First-principles data

Task: estimate the r²SCAN+U+rVV10 result for CoI2·2H2O in P-1.
Answer: closest O–H contact distance 0.97 Å, closest Co–O contact distance 2.04 Å and closest H–I contact distance 2.58 Å

Task: estimate the GGA-PBEsol result for Ta2Fe3Co in R-3m (spins 120° order).
Answer: average nearest-neighbor distance ⟨dNN⟩ 2.484 Å

Q: What does r²SCAN+rVV10 give for RaPb2P2 in R-3m?
A: The me* in the ab plane is 0.13 m0 and the electron effective mass along [001] is 0.69 m0.

Q: What does r²SCAN with HSE06 band edges give for a Sn antisite on the Zn site (Sn_Zn) in wurtz-kesterite Li2ZnSnSe4 (growth conditions giving the lowest defect formation energy)?
A: The E_f(q = +2, EF = E_VBM) is -1.62 eV, the E_f(q = +1, EF = E_VBM) is -0.46 eV, the E_f(q = 0, EF = E_VBM) is 0.95 eV, the E_f(q = -1, EF = E_VBM) is 3.37 eV and the E_f(q = -2, EF = E_VBM) is 5.89 eV.

Task: estimate the r²SCAN+U result for FeSn(BO3)2 in P-1 (at 600 K).
Answer: cubic force at classical thermal amplitudes (% of harmonic) 18, percentage contribution of four-phonon processes to the scattering of heat-carrying phonons 8 and coherence contribution to lattice thermal conductivity in percent 6

Task: estimate the MS-PBEl result for LuCo in Cmcm.
Answer: volume 18.2 Å^3/atom

Task: estimate the r²SCAN+U result for Bi2NiPdO6 in P2_1/c.
Answer: volume 12.2 Å^3/atom

Q: What does r²SCAN+rVV10 give for NiTeF2 in P2/c?
A: The volume is 17.6 Å^3/atom.

Q: What does r²SCAN+SOC give for hole carriers in AgAuS in P2_1/m (remark: The undoped crystal's own electrons and holes change the coefficient by 10 μV/K or more up to 10¹⁸ per cm³ at 600 K and up to 10¹⁹ at 900 K, and the second set's often at heavier doping and lower temperature too. Those values, of which some even have their sign reversed, hang on the gap, and on giving electrons and holes the same relaxation time. r2SCAN usually makes a gap too narrow. HSE06 gives these bands a gap of 0.75 eV)?
A: The Seebeck coefficient α for a doping density of 1e+18/cm³ at 600 K is 236 uV/K, the Seebeck coefficient α for a doping density of 1e+19/cm³ at 600 K is 336 uV/K, the Seebeck coefficient α for a doping density of 1e+20/cm³ at 600 K is 170 uV/K and the Seebeck coefficient α for a doping density of 1e+21/cm³ at 600 K is 64 uV/K.

Task: estimate the r²SCAN+U shifted to the HSE06 gap result for BaZnCo2F8 in P-1.
Answer: index of refraction at 48° to the b-axis for a wavelength of 589 nm 1.51, index of refraction at 43° to the a-axis for a wavelength of 589 nm 1.54 and n (λ = 589 nm, E at 29° to c) 1.55

Task: estimate the r²SCAN+U+rVV10 result for C14H30CoN2O16 in P-1.
Answer: effective electron mass at 14° to the a direction 7.4 m0 and effective electron mass m*e (∥ [111]) 12 m0

Q: What does r²SCAN give for D019 Fe3Ge?
A: The Fe RMS displacement per axis at 298 K is 0.079 Å and the Ge RMS displacement per axis at 298 K is 0.074 Å.

Q: What does r²SCAN give for ScSeS in C2/m?
A: The Sc RMS displacement per axis at 0 K is 0.048 Å, the Se RMS displacement per axis at 0 K is 0.046 Å and the S RMS displacement per axis at 0 K is 0.051 Å.

Task: estimate the r²SCAN result for the (10-10) surface plane of HgTl6 in R-3.
Answer: specific surface energy 0.34 J/m²

Q: What does TM give for fluorite-type AuIn2 (+3% (110) biaxial strain)?
A: The volume is 23.7 Å^3/atom.
Experimentally, unstrained AuIn2 (Fm-3m) has a volume of 22.91 Å³/atom (diffraction).

Q: What does r²SCAN give for YGe2 in Cmcm?
A: The density is 6.03 g/cc, the signed distance to the hull of all other phases (positive above) is 33 meV atom⁻¹, the cohesive energy is 4.61 eV/atom and the DOS(EF) is 0.43 per eV per atom.